{"formula": "orthorhombic Ba₂MnS₃F₂", "sg": "Pnma", "xc": "r2SCAN meta-GGA", "energy above hull [meV/atom]": 76, "cohesive energy [eV/atom]": 4.66, "density [g/cm³]": 4.24}
{"formula": "tetragonal AgUF₆", "sg": "P4₂/mcm", "xc": "r2SCAN+U", "energy above hull [meV/atom]": 0.0, "density [g/cm³]": 5.98}
{"formula": "hexagonal Zr₄InBiN₂", "sg": "P-6m2", "xc": "r2SCAN meta-GGA", "energy of formation [eV per atom]": -1.11}
{"formula": "tetragonal CuHfF₂", "sg": "P-4", "xc": "r2SCAN meta-GGA", "remark": "the magnetic order is undecided", "net moment [μB per atom]": 0.05}
{"formula": "monoclinic Ba₈In₂Ga", "sg": "C2/m", "xc": "DFT (PBEsol)", "energy of formation [eV per atom]": -0.27}
{"formula": "trigonal LaMgAuP₂", "sg": "P3m1", "xc": "r2SCAN meta-GGA", "electronic permittivity": 13.8, "ionic permittivity": 9.23, "refractive index": 3.72, "birefringence": 0.121, "reflectance below the gap": 0.332, "electronic polarisability [Å³ per formula unit]": 21.1}
{"formula": "chalcopyrite MgSiAs2", "sg": "I-42d", "xc": "DD-r2SCANH with spin-orbit coupling", "calculated band gap [eV]": 1.96, "lab value": "band gap = 1.83 eV"}
{"formula": "tetragonal FePd₂Zn", "sg": "P4/mmm", "xc": "r2SCAN meta-GGA", "energy of formation [eV per atom]": -0.34}
{"formula": "tetragonal RbMnP", "sg": "P4/nmm", "xc": "r2SCAN+rVV10", "elastic constant (C11) [GPa]": 83.3, "elastic constant (C12) [GPa]": 4.0, "elastic constant (C13) [GPa]": 16.6, "elastic constant (C33) [GPa]": 33.3, "elastic constant (C44) [GPa]": 14.0, "elastic constant (C66) [GPa]": 36.5}
{"formula": "monoclinic GeV₃O₉", "sg": "Cc", "xc": "r2SCAN+U shifted to the HSE06 gap", "calculated onset above band gap [eV]": 0.11, "onset of direct absorption at 10 per μm [eV]": 2.15, "direct absorption at 589 nm [per μm]": 6.5, "efficiency of an ideal solar cell 0.5 μm thick by direct absorption [%]": 21.5}
{"formula": "rhombohedral ordered YMg₁.₅Zn₁.₅", "sg": "R3m", "xc": "r2SCAN meta-GGA", "volume [Å³ per atom]": 20.6}
{"formula": "tetragonal Ba₁₀CaLa", "sg": "I4/mmm", "xc": "r2SCAN meta-GGA", "lowest optical phonon at the zone centre (negative if imaginary) [cm⁻¹]": 30.08}